Computed values

According to r2SCAN, YAgIn [P-62m] has an interband ε_2 averaged over 800–2500 nm of 35.
At the r2SCAN+rVV10 level, La4Bi2SbTe [P2/m] shows a plasma frequency of 3.02 eV, a r.m.s. Fermi speed of 6.38 ×10⁵ m/s, a figure of merit ρ_0λ of 34.4 ×10⁻¹⁶ Ω m², a smallest principal plasma frequency of 2.99 eV, a ħω_p (max) of 3.04 eV and a ρλ product along the best axis of 33.8 ×10⁻¹⁶ Ω m².
According to r2SCAN, ordered ScHf0.5Zr1.5N3 [C2/m] has an unscreened Drude plasma frequency ħω_p of 6.53 eV, a minimum principal-axis bare plasma energy ħω_p,min of 6.12 eV, a lowest bulk plasmon energy of 2.69 eV, a transparency window width above the plasmon energy of 0.09 eV, a LSPR quality factor −ε′/ε″ (λ = 633 nm) of 5.4 and a solar absorptance at zero transmittance of 22 %.
At the r2SCAN level, Ba3Bi2RuO9 [P-1] shows a number of electrons in occupied 5p states per Ba atom of 5.9, a band center ε_5p − E_VBM of occupied Ba states of -11.81 eV, a number of electrons in occupied 6s states per Bi atom of 1.5, a band center ε_6s − E_VBM of occupied Bi states of -8.58 eV, a number of electrons in occupied 6p states per Bi atom of 1.2 and a band center ε_6p − E_VBM of occupied Bi states of -4.83 eV.
According to r2SCAN, a neutral Ca monovacancy (V_Ca) in ordered Ba0.5Ca0.5CuSi [P-3m1] (24 atoms per supercell) (remark: doubtful: the average over energy may be far from the value at the Fermi level itself, and can even change the other way) has a DOS within ~0.4 eV of E_F of 0.620 states/eV per atom.
According to r2SCAN+rVV10 with HSE06 band edges, a native Se interstitial (Se_i) in Mg2CdSe3 [Cc] has a photoluminescence linewidth at 300 K for recombination of a conduction-band electron with the defect in charge state +1 of 0.34 eV.
At the r2SCAN level, La2Pt9Al16 [Immm] shows a number of electrons in occupied 5d states per La atom of 2.2, a mean energy of the filled lanthanum 5d states measured from the Fermi level of -2.62 eV, a number of electrons in occupied 4f states per La atom of 0.2, a mean energy of the filled lanthanum 4f states measured from the Fermi level of -1.91 eV, a number of electrons in occupied 5d states per Pt atom of 9.0 and a mean energy of the filled platinum 5d states measured from the Fermi level of -4.38 eV.
At the r2SCAN level, B8O [C2/m] shows a formation enthalpy of -0.6 eV atom⁻¹.
At the r2SCAN level, Ba8PtAu2Zn [P2/m] shows a magnetic moment of 0.0 Bohr magnetons per atom.
At the r2SCAN level, Hf4AuGaN2 [P-6m2] shows a real part of the dielectric constant at a wavelength of 633 nm of -1.7 and an imaginary part of the relative permittivity at 633 nm of 22.
According to r2SCAN with HSE06 band edges, substitutional Zn on the Sc site (Zn_Sc) in C-type scandium oxide (site 8a: 0 0 0) has an unpaired-electron count n_unp at a net charge of +2 of 1, an unpaired-electron count n_unp at a net charge of +1 of 0.00, an unpaired-electron count n_unp at a net charge of 0 of 1 and an unpaired-electron count n_unp at a net charge of -1 of 0.00.
According to DD-RSH-CAM, O vacancy in Y4Zr3O12 [P-1] (site 2i at 0.17 0.43 0.57) (remark: further charges may be stable) has an E(+1/+2) - E_VBM of 4.75 eV, an E_CBM - E(+1/+2) of 2.41 eV, an E(0/+1) - E_VBM of 5.07 eV, an E_CBM - E(0/+1) of 2.09 eV, an E(-2/0) - E_VBM of 6.12 eV and an E_CBM - E(-2/0) of 1.04 eV.
At the r2SCAN level, La2YMg9 [R-3m] shows an average QTAIM atomic volume of La of 31.4 Å³, an average QTAIM atomic volume of Y of 24.8 Å³ and an average QTAIM atomic volume of Mg of 24.6 Å³.
According to r2SCAN, Ta3Nb4Mn [P4/mmm] has a magnitude of m_s(Mn) with SOC of 2.85 Bohr magnetons.
At the r2SCAN level, TbIr2Si2 [P4/nmm] shows a L* of 76, a color coordinate a* of 1, a b* coordinate in CIELAB colour space of 5 and a CIELAB chroma C* of 5.
According to r2SCAN, La2LiCuSi2 [P-6m2] has a volume per atom of 22 Å³ per atom.
According to Boltzmann transport at a constant relaxation time (r2SCAN's bands fitted to HSE06's, with spin-orbit coupling), strontium peroxide [Pna21] has an inertial (conductivity) effective mass at 10²¹ holes/cm³ and 600 K of 6.87 m_0, a thermopower at 600 K for hole doping of 10²¹ cm⁻³ within the constant scattering time approximation of 240 μV/K, a peak σS² along the most favorable axis relative to σS² along the least favorable axis at equal n-type doping (600 K) of 32.3, a p-type power factor anisotropy at 600 K (best-axis peak over worst-axis value at the same doping) of 8.1, a N_v*K* at 600 K for an electron density of 10²¹ cm⁻³ of 5.0 and a N_v*K* (p = 10²¹ cm⁻³, T = 600 K) of 1.0.
According to r2SCAN+U, Cu2SnV3(PO4)6 [P1] has a formation enthalpy of -2.3 eV atom⁻¹.
At the r2SCAN+rVV10 level, CsSb2 [C2/m] shows a conduction-band effective mass along b of 0.18 m_0, an electron effective mass perpendicular to the ab plane of 0.69 m_0 and a m_e*[100] of 1.3 m_0.
According to r2SCAN+rVV10 with HSE06 band edges, ZnSiN2(010) (Pna21) grown on NiWO4(120) (P2/c) has a hole barrier from ZnSiN2 into NiWO4 of 1.45 eV and an electron barrier from NiWO4 into ZnSiN2 of 2.44 eV.
At the r2SCAN+rVV10 level, plutonium monotelluride [Fm-3m] shows a reflection dip wavelength λ_dip of 510 nm and a reflectivity at the dip wavelength of 20 %.
At the r2SCAN level, Sc2Os5B4 [Pbam] shows a shear modulus G of 161 GPa, a Young's modulus E of 408 GPa, a Poisson's coefficient ν of 0.27, a ρ of 13.9 g/cc, a bulk modulus under hydrostatic loading of 294 GPa and a universal anisotropy index A^U of 0.06.
At the AM05 level, cobalt monoboride [Pnma] shows a lattice parameter along the a axis of 5.062 Å, a b lattice parameter of 3.048 Å and a lattice constant c of 3.882 Å. Measurements on it find a = 5.247, b = 3.045, c = 3.954 Å (Guinier powder XRD, on the paper's own axes).
At the r2SCAN+rVV10 level, C8H4N8 [P21] shows an elastic tensor component C44 of 10.5 GPa, an elastic tensor component C55 of 7.9 GPa, an elastic tensor component C66 of 11.0 GPa, an elastic tensor component C15 of 5.2 GPa, an elastic tensor component C25 of -3.9 GPa and an elastic tensor component C35 of 1.3 GPa.
According to r2SCAN, ZrCu4Al8 [I4/mmm] has an unscreened Drude plasma frequency ħω_p of 4.02 eV, a minimum principal-axis bare plasma energy ħω_p,min of 3.79 eV, a lowest bulk plasmon energy of 16.49 eV, a LSPR quality factor −ε′/ε″ (λ = 633 nm) of 0.07, a solar absorptance at zero transmittance of 35 % and a light transmittance τ_v of a 10 nm layer of 15 %.
At the r2SCAN+rVV10 level, the interface between Ir(111) and Ga2O3(100) (β-gallia type) shows an interfacial separation of 2.33 Å.
According to r2SCAN, GdCuPb [P63/mmc] has a formation enthalpy of -0.4 eV atom⁻¹.
At the r2SCAN level, TiNi2Pd3 [Cmmm] shows a computed band gap of 0.0 eV.
At the r2SCAN+U level, Cu2(PO4)F [C2/c] shows a computed band gap of 2.4 eV.
At the r2SCAN+rVV10 level, Sr3Mg2Cu2Sb4 [P-3m1] shows an electron density-of-states effective mass of 1.6 m_0, a 300 K effective density of conduction-band states N_C of 5.2e+19 cm⁻³, an E_CB2 − E_CB1 of 0.08 eV, a hole mass of 0.25 m_0, a DOS effective mass m*_DOS (holes) of 0.58 m_0 and an effective density of states at the valence band edge at 300 K of 1.1e+19 cm⁻³.
At the r2SCAN level, melt-quenched amorphous W45B32Ta23 (remark: a learned potential made the glass) shows a mass density of 15.8 g/cc.
According to r2SCAN, Pd4Pt5Zn [P4/mmm] has a ρλ product along the least favorable axis of 13.1 ×10⁻¹⁶ Ω m².